{"compound": "amorphous Sn–O (33.3 at.% Sn and 66.7 at.% O)", "system": "Mo-for-Sn substitution, mean over sites", "method": "DFT-HSE06", "remark": "this method failed its lab check; a learned potential made the glass; only 2 of 6 sites gave a value", "effective correlation energy U (charge 0) [eV]": 0.31}
{"compound": "SrSnP", "space_group": "P4/nmm, no. 129", "method": "r²SCAN+SOC", "remark": "The undoped crystal's own electrons and holes change the coefficient by 10 μV/K or more up to 10²¹ per cm³ at 300 K, up to 10²¹ at 600 K and up to 10²¹ at 900 K, and the second set's often at heavier doping and lower temperature too. Those values, of which some even have their sign reversed, hang on the overlap, and on giving electrons and holes the same relaxation time. r2SCAN can close a real gap. HSE06 gives these bands no gap", "undoped Seebeck coefficient (600 K) [μV/K]": -6}
{"compound": "MgO", "space_group": "F-43m, no. 216", "method": "DFT-r2SCAN", "volume [Å³ per atom]": 11.9, "experimental value": "MgO (Fm-3m): volume = 9.35 Å³/atom (300 K, diffraction)"}
{"compound": "Bi2Ge3Te6", "space_group": "R-3m", "system": "holes", "method": "r²SCAN+SOC", "remark": "The undoped crystal's own electrons and holes change the coefficient by 10 μV/K or more up to 10¹⁸ per cm³ at 300 K, up to 10²⁰ at 600 K and up to 10²⁰ at 900 K, and the second set's often at heavier doping and lower temperature too. Those values hang on the gap, and on giving electrons and holes the same relaxation time. r2SCAN usually makes a gap too narrow. HSE06 gives these bands a gap of 0.19 eV", "Seebeck coefficient at 600 K (doping 1e+18 per cm³) [μV/K]": 139, "Seebeck coefficient at 600 K (doping 1e+19 per cm³) [μV/K]": 198, "Seebeck coefficient at 600 K (doping 1e+20 per cm³) [μV/K]": 232}
{"compound": "Te-for-P substitution at the TiN/InP interface, TiN(001) ∥ InP(001)", "system": "1.43×10¹⁴ per cm²", "method": "DFT-r2SCAN", "remark": "the Fermi level reaches a band edge; a lone dopant may differ; an idealized interface; this method failed its lab check on Si and Ge", "shift of the electron barrier (doped less clean) [eV]": 0.27}
{"compound": "HfTaNiSi2", "space_group": "C2/m, no. 12", "method": "DFT-r2SCAN", "formation energy [eV per atom]": -0.78}
{"compound": "rutile GeO2", "space_group": "P42/mnm", "system": "As on Ge's site next to Sb on Ge's site", "method": "DFT-HSE06", "transition level above valence band (+2/0) [eV]": 3.21, "transition level below conduction band (+2/0) [eV]": 0.53}
{"compound": "HfZr5Ru4", "space_group": "P4/mmm", "method": "DFT-r2SCAN", "permittivity at 633 nm (ε1)": 6.0, "permittivity at 633 nm (ε2)": 26}
{"compound": "AgCrSnSe2S2", "space_group": "Imm2, no. 44", "method": "DFT-r2SCAN", "highest mode slope [cm-1/GPa]": 6.5, "highest mode Gruneisen parameter": 1.34, "least Gruneisen parameter of modes from 50 cm-1": -0.9, "bulk modulus [GPa]": 70}
{"compound": "Hf5Co2Pt", "space_group": "I4/mcm, no. 140", "method": "DFT-r2SCAN", "field gradient Vzz (Co) [×10²¹ V/m²]": 5.54, "field gradient's asymmetry (Co)": 0.47, "quadrupole coupling size (Co) [MHz]": 56.2, "highest NQR line (Co) [MHz]": 11.8}
{"compound": "AgInTeSe", "space_group": "Cc", "system": "Te on Se's site, in the growth that favours it most", "method": "r²SCAN+rVV10 with HSE06 band edges", "formation energy with Fermi level in mid gap [eV]": 0.03}
{"compound": "HfTi3Mo4C8", "space_group": "P-1", "system": "Si substituting for C (site 2 of 3), 1 in 24", "method": "r²SCAN+SOC", "remark": "doubtful: it includes the strain energy of another functional's geometry", "substitution energy [eV]": 2.96}
{"compound": "Ga4NP2Sb", "space_group": "P3m1", "system": "+1% uniaxial strain along [1-100]", "method": "DFT-r2SCAN", "lattice constant a [Å]": 3.829, "lattice constant c [Å]": 12.66, "density [g/cm³]": 4.965, "mean distance to the nearest neighbour [Å]": 2.242, "shortest distance from N to its first shell of neighbours [Å]": 1.947, "longest distance from N to its first shell of neighbours [Å]": 1.947}
{"compound": "Ti3VC2Ge2", "space_group": "P3m1", "method": "DFT-r2SCAN", "phonon-limited resistivity at 300 K [μΩ cm]": 38.2}
{"compound": "C14 Laves phase SmRu2", "method": "DFT-r2SCAN", "mean Bader charge (Sm) [e]": 1.41, "mean Bader charge (Ru) [e]": -0.70}
{"compound": "Hf2Rh5Ge", "space_group": "Pbam, no. 55", "method": "DFT-r2SCAN", "plasma frequency [eV]": 2.61, "rms Fermi velocity [×10⁵ m/s]": 2.98, "resistivity times mean free path [×10⁻¹⁶ Ω m²]": 22.7, "lowest plasma frequency [eV]": 1.97, "highest plasma frequency [eV]": 3.13, "resistivity times mean free path along best axis [×10⁻¹⁶ Ω m²]": 15.5}
{"compound": "Cu2SiTe3", "space_group": "Cm", "method": "DFT-PBEsol", "volume [Å³ per atom]": 25.6}
{"compound": "Mg2FeV3O11", "space_group": "P-1, no. 2", "method": "r²SCAN+U", "volume [Å³ per atom]": 12.1}
{"compound": "FeCo3Al2", "space_group": "P4/mmm, no. 123", "method": "DFT-r2SCAN", "volume [Å³ per atom]": 11.4}
{"compound": "NaBaYCl6", "space_group": "P-31c", "method": "r²SCAN+rVV10", "remark": "has imaginary modes; without LO-TO splitting", "highest zone-center phonon [cm⁻¹]": 302}
{"compound": "Ca8PdIn2", "space_group": "C2/m, no. 12", "method": "DFT-r2SCAN", "width of hyperbolic range [eV]": 0.00, "mean interband ε2 from 800 to 2500 nm": 31}
{"compound": "rutile CrO2", "space_group": "P4_2/mnm, no. 136", "method": "r²SCAN+U", "elastic constant (C11) [GPa]": 306, "elastic constant (C12) [GPa]": 226, "elastic constant (C13) [GPa]": 165, "elastic constant (C33) [GPa]": 489, "elastic constant (C44) [GPa]": 137, "elastic constant (C66) [GPa]": 236}
{"compound": "Cd4SeS3", "space_group": "Pmn21", "method": "HSEsol", "calculated least direct gap [eV]": 1.94, "calculated band gap with spin-orbit coupling [eV]": 1.89, "density [g/cm³]": 5.10, "energy above competing phases [meV/atom]": 2}
{"compound": "Sm2(SeO3)3", "space_group": "P-1, no. 2", "method": "DFT-r2SCAN", "distance to the next valence band [eV]": 0.01}